When RuZn₈ (No. 139) is calculated with r2SCAN, the nearest neighbours (Ru–Zn) is 2.65 Å and the nearest neighbours (Zn–Zn) is 2.65 Å.
When BiCuS (P1) is calculated with r2SCAN + SOC (remark: The undoped crystal's own electrons and holes change the coefficient by 10 μV/K or more up to 10²¹ per cm³ at 300 K, up to 10²¹ at 600 K and up to 10²¹ at 900 K, and the second set's often at heavier doping and lower temperature too. Those values, of which some even have their sign reversed, hang on the overlap, and on giving electrons and holes the same relaxation time. r2SCAN can close a real gap. HSE06 gives these bands no gap), the undoped conductivity over relaxation time (third, 300 K) is 25 ×10¹⁸ per Ω m s, the undoped conductivity over relaxation time (third, 600 K) is 27 ×10¹⁸ per Ω m s and the undoped conductivity over relaxation time (third, 900 K) is 27 ×10¹⁸ per Ω m s.
We ran PBEsol on CaZrN2 (R-3m) (at 4.5 GPa) and found that its volume is 12.7 Å³ per atom.
When IF3 (Cmc21) is calculated with PBEsol+D3 (remark: doubtful; without LO-TO splitting), the top optical phonon is 548 cm⁻¹.
We ran HSE06 on a Li atom occupying a Zn lattice site in ordered Hg₀.₅Zn₀.₅S (No. 31) and found that its transition level above valence band (0/-1) is 0.03 eV and its transition level below conduction band (0/-1) is 1.46 eV.
We ran r2SCAN+rVV10 on NaTl₂ScCl₆ (No. 14) and found that its field gradient Vzz (Sc) is -0.127 ×10²¹ V/m², its field gradient's asymmetry (Sc) is 0.90, its quadrupole coupling size (Sc) is 0.676 MHz and its highest NQR line (Sc) is 0.132 MHz.
When AgScTe₂ (No. 166) is calculated with r2SCAN shifted to the HSE06 gap + SOC, the refractive index at 589 nm (across c) is 4.30 and the refractive index at 589 nm (along c) is 4.02.
When a N atom occupying an O lattice site in AlSiO₃ (No. 162) is calculated with HSE06, the transition level above valence band (0/-1) is 2.17 eV and the transition level below conduction band (0/-1) is 4.64 eV.
We ran r2SCAN+rVV10 on Si₄ON₅H (No. 8) and found that its shear modulus is 100 GPa and its Young's modulus is 237 GPa.
When a native Al interstitial in Ba₃Al₄O₉ (No. 2) (Δμ at the growth limit of lowest defect ΔHf) is calculated with r2SCAN with HSE06 band edges (remark: further charges may be stable), the formation energy with Fermi level in mid gap is 0.70 eV.
When a Co atom occupying an Y lattice site in yttrium carbonate (No. 199) is calculated with r2SCAN with HSE06 band edges (remark: further charges may be stable), the transition level above valence band (+3/+2) is 0.17 eV, the transition level below conduction band (+3/+2) is 7.56 eV, the transition level above valence band (+2/+1) is 0.85 eV, the transition level below conduction band (+2/+1) is 6.88 eV, the transition level above valence band (+1/0) is 1.91 eV and the transition level below conduction band (+1/0) is 5.82 eV.
We ran r2SCAN on CuRhS2 (P21/m) and found that its mean Bader charge (Cu) is 0.40 e, its mean Bader charge (Rh) is 0.63 e and its mean Bader charge (S) is -0.52 e.
We ran PBEsol on the (1 1 1) surface of MgCoIn₂ (No. 136) (NSP calculation) and found that its work function is 3.88 eV.
When SrAlGe (No. 194) is calculated with r2SCAN, the electrons per atom (filled shells, Al 3p) is 2.4, the band centre from the Fermi level (filled shells, Al 3p) is -3.21 eV, the electrons per atom (filled shells, Ge 4s) is 1.3, the band centre from the Fermi level (filled shells, Ge 4s) is -9.20 eV, the electrons per atom (filled shells, Ge 4p) is 3.5 and the band centre from the Fermi level (filled shells, Ge 4p) is -2.89 eV.
We ran r2SCAN on a neutral vacancy on the C sublattice (site 3 of 4) in ordered Ta₀.₅Nb₀.₅C (No. 10) (24-atom supercell, elemental reference states) and found that its defect formation energy is 0.60 eV.
We ran r2SCAN on La₂RhPt₃Zn₄ (No. 115) and found that its shear modulus is 20.2 GPa, its Young's modulus is 57.2 GPa, its Poisson ratio is 0.42, its density is 10.7 g/cm³, its hydrostatic bulk modulus is 116 GPa and its universal anisotropy index is 0.33.
We ran r2SCAN with HSE06 band edges on Nb on Zr's site in Hf3ZrO8 (P1) and found that its relaxation energy (hole capture at charge 0) is 0.84 eV, its mean phonon energy (hole capture at charge 0) is 72 meV, its lower bound on the Huang Rhys factor (hole capture at charge 0) is 11.6 and its emission width at 300 K (hole capture at charge 0) is 0.61 eV.
We ran r2SCAN+rVV10 on α-tungsten disilicide and found that its volume is 13.3 Å³ per atom. Experiment gives it a volume of 13.48 Å³/atom (diffraction).
We ran r2SCAN+U on CoGeO3 (C2/c) (at 600 K) and found that its lattice thermal conductivity is 4.5 W/(m K), its isotopically pure lattice thermal conductivity is 4.5 W/(m K), its lattice thermal conductivity in 100 nm grains is 3.4 W/(m K), its lattice thermal diffusivity is 1.3 mm²/s, its isochoric heat capacity is 3.42 MJ/(m³ K) and its heat capacity weighted anharmonic linewidth percent of frequency is 3.5.
When HfNF (No. 14) is calculated with r2SCAN shifted to the HSE06 gap, the refractive index at 589 nm (perpendicular to the bc plane) is 2.00, the refractive index at 589 nm (along c) is 2.43 and the refractive index at 589 nm (along b) is 2.47.
We ran r2SCAN on Na2Fe2OSe2 (I4/mmm) and found that its density of states within about 0.2 eV of the Fermi level is 0.314 states/eV per atom, its spin polarisation near the Fermi level is -99.94 %, its shear modulus (Hill average) is 29.94 GPa, its Young's modulus (Hill average) is 77.04 GPa, its elastic constant C11 is 119.7 GPa and its elastic constant C12 is 61.77 GPa.
We ran r2SCAN+rVV10 on PdGeTe₄ (No. 10) and found that its reflectance (450 nm) is 78 %, its reflectance (550 nm) is 81 %, its reflectance (633 nm) is 82 % and its reflectance (650 nm) is 81 %.
We ran r2SCAN on Y₃CoGa₃Ge₂ (No. 189) and found that its shear modulus is 64.0 GPa, its Young's modulus is 155 GPa, its Poisson ratio is 0.21, its density is 6.58 g/cm³, its hydrostatic bulk modulus is 87.3 GPa and its universal anisotropy index is 0.43.
When BaV₂O₅ (No. 59) is calculated with r2SCAN+U, the energy above hull is 37 meV/atom and the density is 4.56 g/cm³.